First-principles data

B2 MgAg (space group Pm-3m), +1.6% biaxial strain in the (110) plane; PET-OMAD-S (machine-learned potential); ΔE vs. the undeformed cell 3.597 meV/atom; mean in-plane stress σ∥ (positive = tensile) 1.956 GPa
hexagonal close-packed lutetium; revPBE; volume per atom 30.1 A^3/atom; vs experimental value: volume 29.50 Å³/atom (diffraction)
Lu5Ir2 (space group C2/c, no. 15); r²SCAN+rVV10; calculated density 12.57 g cm⁻³; signed distance to the hull of all other phases (positive above) -9 meV/atom; cohesive energy Ec 6.18 eV per atom; DOS at the Fermi level 0.75 per eV per atom
Nb4Ru2CN (space group P-3m1, no. 164); PET-MAD-S 1.6 (machine-learned potential); E_f -0.54 eV per atom
zinc-blende AlP (space group F-43m), +2% biaxial strain in the (001) plane, other dimensions held; PBE; theoretical minimum direct energy gap 2.699 eV; vs experimental value: unstrained AlP (zincblende, F-43m): smallest direct gap 3.62 eV (300 K, excitonic gap, photoluminescence)
SiH3F3·H2O (space group P21, no. 4); r²SCAN+D4; net magnetization 0.00 μ_B/atom
titanium disulfide (space group P-3m1, no. 164), free-standing 2D crystal, 1L; PBE+D3(BJ); cleavage energy Ecl 0.53 J/m^2
CsRb2BN2 (space group P63/mmc, no. 194); HSE06; theoretical direct band gap 2.76 eV
Sn4GeSeTe4 (11-20) (space group R3m, no. 160), slab thickness = 4.4 Å; PBE; surface electron affinity χ 3.82 eV
MoSeTe (space group P63mc, no. 186), free-standing 2D crystal, 4-layer slab; PET-OMat-S+D3(BJ) (machine-learned potential); cleavage energy Ecl 0.62 J/m^2
PtSb (space group P63/mmc, no. 194), in the NiSb lattice; r2SCAN; B0 347 GPa
MoAl12 (space group Im-3, no. 204); r2SCAN; volume per atom 16.5 A^3/atom
LiSnF3 (space group R3m, no. 160); rev-vdW-DF2; net magnetization 0.00 μ_B/atom
V2AlC MAX phase (space group P63/mmc); r2SCAN; elastic shear modulus 139 GPa; Young's modulus E 333 GPa; vs experimental value: shear modulus 116 GPa, Young's modulus 277 GPa (polycrystal, sound velocity)
ordered Mg0.5Cd0.5S (space group R-3m, no. 166), -2.4% strain along the [11-20] axis, no transverse cell relaxation; PBE; low-frequency dielectric constant 22.4
ordered Zr0.5Ti0.5O2 (001) (space group P2/c, no. 13), slab thickness = 10.3 Å; LDA; theoretical minimum direct energy gap 2.192 eV; vs experimental value: bulk Zr0.5Ti0.5O2 (alloy, Pbcn): band gap 3.65 eV (diffuse reflectance at room temperature)
LaIr2B2 (space group I4/mmm, no. 139); PBE; net magnetization 0.00 μ_B/atom
Li5CdO3 (space group P21/m); r2SCAN; me* 0.89 m_e
Li2PdO3 (space group C2/m, no. 12); r2SCAN; net magnetization 0.00 μ_B/atom
ordered Cs0.5Na0.5Cl (space group R-3m, no. 166); PBE; calculated density 2.89 g cm⁻³; signed distance to the hull of all other phases (positive above) 62 meV/atom; cohesive energy Ec 3.03 eV per atom
WCrGe2Si2 (010) (space group Amm2, no. 38), slab thickness = 9.1 Å; PBE (remark: doubtful); DOS within ~0.2 eV of EF 0.792 states/eV per atom
La2YbS4 (space group I-42d, no. 122); r2SCAN; calculated density 5.92 g cm⁻³; signed distance to the hull of all other phases (positive above) 15 meV/atom; cohesive energy Ec 5.59 eV per atom
cubic perovskite cesium lead bromide, at a pressure of 1.5 GPa; revPBE+SOC; hole eff. mass (directional harmonic avg.) 0.119 m_e; vs experimental value: CsPbBr3 (Pnma) at ambient pressure: hole mass 0.26 m_e (angle-resolved photoelectron spectroscopy)
ScBiPo3 (space group C2/m, no. 12); derived from perturbation theory for the dielectric response (r²SCAN); maximum principal refractive index n_max 4.75; average Born effective charge of Bi 5.22 e